First-principles data

Crystal  Symmetry  Case  Method  Remark  Result  experimental value
Ag2BaO2  I4_1/amd, no. 141  -  r²SCAN  -  net spin moment 0.0 μB per atom  -
AuCu3Sr2As4  P-4m2, no. 115  -  r²SCAN  -  imaginary part of the interband dielectric function at 3 eV 12; imaginary part of the interband dielectric function at 5 eV 8.0  -
alpha-beryllium iodide  Ibam, no. 72  iron incorporated on the beryllium sublattice  r2SCAN+rVV10 with HSE06 band edges  -  emission FWHM at 300 K for hole capture in charge state -1 0.42 eV  -
MnGeS3  P2_1/c, no. 14  -  r²SCAN  -  TMF 365 K; Weiss temperature θW -501 K  -
Zn12Ni5Sr2  R-3m, no. 166  -  r²SCAN  -  wavelength of the reflectance dip 510 nm; reflectivity at the dip wavelength 52 %  -
Ca2NiAsN  P4/mmm  -  r²SCAN  -  imaginary part of the interband dielectric function at 0.5 eV 12; imaginary part of the interband dielectric function at 0.75 eV 7.9; imaginary part of the interband dielectric function at 1 eV 7.6; imaginary part of the interband dielectric function at 1.25 eV 3.8; imaginary part of the interband dielectric function at 1.5 eV 2.6; imaginary part of the interband dielectric function at 2 eV 2.5  -
Sn4Pd3IrSr2  P-4m2, no. 115  -  r²SCAN  -  bandwidth of hyperbolic dispersion 0.00 eV; avg. Im ε_inter for λ from 800 to 2500 nm 36  -
RTP (rubidium titanyl phosphate)  -  -  LAK  -  G_iso 55.2 GPa; aggregate Young's modulus 138 GPa; Poisson's ratio (polycrystalline average) 0.248; c11 170 GPa; c12 46.6 GPa; c13 50.5 GPa  -
Rb3Pb2NiF9  P-3m1  -  r2SCAN+U  -  hole effective mass mh* in the (001) plane 0.91 m0; hole effective mass along the c axis 0.83 m0  -
RhRuKAs2  I-4m2, no. 119  -  r²SCAN  -  magnitude of the Ru quadrupole coupling constant 24.5 MHz; highest NQR transition frequency for Ru 7.34 MHz; rhodium electric field gradient (Vzz) 5.09 ×10²¹ V/m²; electric field gradient asymmetry η at the rhodium nucleus 0.00; arsenic electric field gradient (Vzz) -6.11 ×10²¹ V/m²; electric field gradient asymmetry η at the arsenic nucleus 0.98  -
Na2SO4 (sodium sulphate)  I-42m, no. 121  -  HSE06+BSE  -  electron–hole binding energy of the lowest direct excitonic state 2.041 eV; n at 589 nm including e–h interaction 1.501  Na2SO4 (thenardite, Fddd): refractive index = 1.48 (at 589 nm, mean index)
Gd2Zr2O7 (gadolinium zirconate)  C2/m, no. 12  T/K = 600  r²SCAN  -  50% thermal conductivity accumulation frequency at 100 nm grain size 56 cm^-1; 90% thermal conductivity accumulation frequency at 100 nm grain size 367 cm^-1  -
HgTe (mercury telluride)  P4_2/mnm, no. 136  -  SevenNet-0 (machine-learned potential)  without LO-TO splitting  highest-frequency Γ mode without LO–TO splitting 127 cm^-1  HgTe (zinc blende, F-43m): highest zone-centre phonon = 116 cm⁻¹ (film, 1.5 K, resonant Raman scattering)
CoSrSi3  I4mm, no. 107  spin-orbit: if heavy  phonons alone in r2SCAN, at 300 K  -  phonon-limited electrical resistivity at 300 K (r2SCAN, including any spin-orbit correction) 28.74 micro-ohm cm; conduction-electron mean free path at 300 K calculated with r2SCAN plus any correction for spin-orbit interaction 6.5 nm  -
AmTe2O5Br  I4/mmm, no. 139  -  r2SCAN+rVV10  -  bromine electric field gradient (Vzz) -6.74 ×10²¹ V/m²; electric field gradient asymmetry η at the bromine nucleus 0.24; magnitude of the Br quadrupole coupling constant 50.3 MHz; highest NQR transition frequency for Br 25.4 MHz  -
ZrNb  P4/nmm  -  r²SCAN  -  elastic constant C11 197 GPa; elastic constant C12 75.5 GPa; elastic constant C13 87.0 GPa; elastic constant C33 161 GPa; elastic constant C44 12.0 GPa; elastic constant C66 29.6 GPa  -
TiC (100)/LiBr (100) stack  -  -  r2SCAN+rVV10  -  minimum atom–atom distance between film and substrate 2.37 angstrom; dipole-induced potential shift at the interface 0.00 eV  -
MgPt3O8  R-3m  -  r2SCAN+rVV10  -  elastic constant C11 311 GPa; elastic constant C12 93.2 GPa; elastic constant C13 32.2 GPa; elastic constant C33 61.0 GPa; elastic constant C44 15.0 GPa; elastic constant C14 3.6 GPa  -
Sr2Mg2P3  C2/m  -  HSE06 + SOC  -  ratio of electrical conductivity to relaxation time at 600 K without doping 0.00016 ×10¹⁸ per Ω m s; ratio of electrical conductivity to relaxation time at 900 K without doping 0.0092 ×10¹⁸ per Ω m s  -
PtPdMg2Sr2Si4  C222, no. 21  (100)-plane biaxial strain: +0.75%  PET-OMat-S (machine-learned potential)  -  lowest ω_opt(Γ) (< 0 if imaginary) 80.85 cm^-1  -
CaSiTeO6  P312, no. 149  -  r²SCAN  -  r2SCAN-BTE κl ∥ a at 300 K 17.35 W/m-K; lattice thermal cond. κ_latt ∥ b (T = 300 K, r2SCAN, Boltzmann eq.) 17.35 W/m-K; κph ∥ c (300 K, BTE, r2SCAN) 6.15 W/m-K; r2SCAN BTE mean free path Λ50 at 50% thermal conductivity accumulation at 300 K 46.7 nm; isotopically pure average lattice thermal conductivity at 300 K (r2SCAN, BTE) 13.93 W/m-K; 4ph scattering rate Γ_4ph normalised by the total rate for heat-carrying modes at 300 K (BTE with r2SCAN force constants) 3.3 %  -
C13H13Cl2CuN3OS  P-1  -  r2SCAN+rVV10  -  effective density of states for holes at T = 300 K 7.7e+20 per cm³; energy offset ΔE to the next same-spin valence band 0.07 eV; splitting between the highest spin-up and highest spin-down valence states 0.01 eV  -
V0.25Nb0.75Al3  I4/mmm, no. 139  statistically disordered mixed crystal  r²SCAN  -  V/N 15 Å^3/atom  -
Pd2SrAs2  I4/mmm, no. 139  -  r²SCAN  -  (1/ρ)(dρ/dT) at 300 K 0.34 % per K; resistivity ρ at T = 77 K 6.4 micro-ohm cm; lowest 8 nm nanowire resistivity among the three axes at 300 K 31 micro-ohm cm; current-weighted carrier mean free path ℓ (300 K) 5.4 nm; τ_Drude (300 K) 7.0 fs; electronic thermal conductivity κe at 300 K estimated using the Wiedemann-Franz law 24 W/m-K  -